DFT results

r²SCAN+rVV10 run on monoclinic Na₃PuSb₂Te₆ (C2/m) finished: magnetic moment = 0.42 μB per atom
r²SCAN+rVV10 run on monoclinic K₂CeSnTe₄ (P2/m) finished: volume = 36.3 Å³ per atom
r²SCAN+rVV10 run on cubic ThN(100) on β-Lu₂Si₂O₇(110) finished: shortest distance across = 2.34 Å, interface dipole = -0.167 eV
r2SCAN run on rhombohedral Rb₂PaTe₃O₁₂ (R3̄m) finished: formation energy = -1.81 eV per atom
r²SCAN+rVV10 shifted to the HSE06 gap run on cubic NH₃ (P2₁3) finished: refractive index at long wavelengths = 1.50, electronic permittivity = 2.25, refractive index at 589 nm = 1.51, Abbe number = 62, onset of direct absorption at 1 per μm = 6.61 eV, computed onset above band gap = 0.36 eV; vs observed: NH3 (P213): refractive index 1.438 (film, at 670 nm, 95 K, two-angle laser interferometry)
r2SCAN run on tetragonal Sc₂MgCoC (P4/mmm) finished: colour CIELAB (L*) = 74, colour CIELAB (a*) = 2, colour CIELAB (b*) = -4, colour CIELAB (C*) = 4
r2SCAN run on Li5Cu2Ni3O10 (P-1) finished: largest atomic moment = 0.99 μB, lead of parallel spins over the best other order = -4 meV per magnetic atom
r²SCAN with HSE06 band edges run on tetragonal Sr₂TiO₃F₂ (P4/nmm), Vac(Ti) center finished: unpaired electrons (charge -4) = 0.00
r²SCAN+rVV10 run on tetragonal CoPt(001) on double perovskite Ca₃WO₆(010) (remark: this method failed a lab check: work of separation) finished: work of separation = 1.70 J/m²
r²SCAN+rVV10 run on orthorhombic TiSi(001) on cubic ScF₃(110) (remark: this method failed a lab check: work of separation) finished: work of separation = 0.88 J/m²
r²SCAN with HSE06 band edges run on CuPt-type InGaP₂, Cr(Ga) center finished: unpaired electrons (charge +1) = 2, unpaired electrons (charge 0) = 3, unpaired electrons (charge -1) = 4
r²SCAN+rVV10 run on triclinic Ca₂Al(OH)₆Br·2H₂O (P1̄) finished: computed least direct gap = 4.92 eV